Computed values

formula; symmetry; system; functional; remark; result; observed
RbTc2F11; #72; -; HSE06; -; computed minimum direct band gap 2.33 eV; -
Y3Rh2Sn7; #65; -; r2SCAN; -; "ε″ (interband, 3 eV) 14; ε″ (interband, 5 eV) 8.8"; -
TeI3Br; #31; -; r2SCAN+rVV10; -; "computed minimum direct band gap 1.53 eV; computed SOC-corrected band gap 1.07 eV"; -
Rb3Mn2InCl9; P-3m1; -; r2SCAN+U+rVV10; -; net spin moment 0.0 Bohr magnetons per atom; -
Si2Se3O; #5; -; PET-MAD-S 1.6 (machine-learned potential); -; "direction-averaged lattice contribution to the thermal conductivity at room temperature 5.631 W m⁻¹ K⁻¹; average κL at room temperature (isotopically pure) 5.811 W m⁻¹ K⁻¹"; -
InAsSe3; #36; electron carriers; HSE06+SOC; -; "maximum S²σ/τ at room temperature 10 ×10¹⁰ W/(m K² s); maximum S²σ/τ at 600 K 34 ×10¹⁰ W/(m K² s); maximum S²σ/τ at 900 K 62 ×10¹⁰ W/(m K² s)"; -
Tl2SrNpS4; #10; -; r2SCAN+rVV10 shifted to the HSE06 gap; -; "refractive index for 589 nm light polarised at an angle of 35° to the a-axis 2.69; nb(589 nm) 2.83; principal index of refraction at λ = 589 nm with vibration direction 17° from c 2.88"; -
NaCeS2; #166; -; r2SCAN; -; net spin moment 0.2 Bohr magnetons per atom; -
Sr7Hf(BO3)6; #148; B 1s core electrons, reference: ZrB2, in space group 191; r2SCAN; -; "EB referred to the valence-band maximum (VBM) 188.86 eV; core-level shift 0.96 eV; initial-state shift -1.99 eV; core-level shift due to final-state effects 2.95 eV"; -
K2UO4; I4/mmm; Co on U's site; r2SCAN with HSE06 band edges; -; "0–0 transition energy for electron capture starting from charge state -1 2.35 eV; dFC (electron capture, initial charge state -1) 0.90 eV; ⟨ħω⟩ (e⁻ capture, initial q = -1) 68 meV; luminescence peak if a centre of charge -1 captures an electron radiatively 1.45 eV; FWHM at room temperature of the luminescence from electron capture by a centre of charge -1 0.63 eV"; -
Li2CeYTe4; #10; -; HSE06; -; computed band gap 1.6 eV; -
Cs3SrNp2O9; #164; -; HSE06; -; max abs(m) in Np atomic spheres 1.00 μB; -
Tl3ScF6; Fm-3m; electrons; HSE06+SOC; -; "thermopower S with 1e+18 carriers/cm³ at 600 K -683 μV/K; thermopower S with 1e+19 carriers/cm³ at 600 K -485 μV/K; thermopower S with 1e+20 carriers/cm³ at 600 K -289 μV/K; thermopower S with 1e+21 carriers/cm³ at 600 K -106 μV/K"; -
C9H16O4; P-1; -; r2SCAN+rVV10; -; "E_hull 95 meV atom⁻¹; energy of cohesion 4.51 eV per atom; density 1.38 g cm⁻³"; -
Ca2Au4Zn3In; P-4m2; -; r2SCAN; -; "mean Ca Bader volume 14.7 Å³; mean Au Bader volume 27.4 Å³; mean Zn Bader volume 16.0 Å³; mean In Bader volume 21.1 Å³"; -
Mg2Ge2As3P(30-1) slab; #5; top layer Mg2Ge2As3P, then Mg2Ge2As3P; r2SCAN; -; "empty surface state depth below EC 0.56 eV; mean in-plane tensile surface stress 0.6 N/m"; -
HfFeIrIn; #216; ε_biax = -1.2% in the (110) plane; PET-MAD-S 1.6 (machine-learned potential); without LO-TO splitting; highest phonon wavenumber at q = 0 (without LO–TO splitting) 225 1/cm; -
ordered Sc2Se2.5S0.5; #12; for T = 300 K; r2SCAN; -; "median vg of heat-carrying phonons along the direction of lowest κ 1.5 km s⁻¹; τ_median of heat carriers along the axis of smallest κ 23 ps"; -
KUI6; #12; -; r2SCAN+rVV10; -; "hole DOS mass mdh 1.5 m_e; effective density of states in the valence band at room temperature 4.5e+19 cm⁻³; ΔE to next VB (same spin) 0.10 eV"; -
Sc3Ga(311) slab; #221; d_slab = 7.8 Å; MS-PBEl; -; vacuum work function 3.3 eV; -
Sr3Cr2O8; #1; -; r2SCAN+U; -; "n-type DOS effective mass 7.4 m_e; effective DOS Nc (T = 300 K) 5.1e+20 cm⁻³; energy separation to the next conduction band of the same spin 0.01 eV; ΔE from CBM to opposite-spin CBM 0.89 eV; valence-band hole effective mass 5.2 m_e; hole DOS mass mdh 4.1 m_e"; -
fcc Cu; -; -; PET-OMAD-S (machine-learned potential); -; atomic volume 11 Å³ per atom; volume = 11.60 Å³/atom (diffraction)
MgGaAlO4; #91; -; r2SCAN; signs depend on the cell's orientation; piezoelectric tensor component e14 0.00 C/m2; -
Sc2C; #166; -; r2SCAN; -; DOS at EF 0.54 per eV per atom; -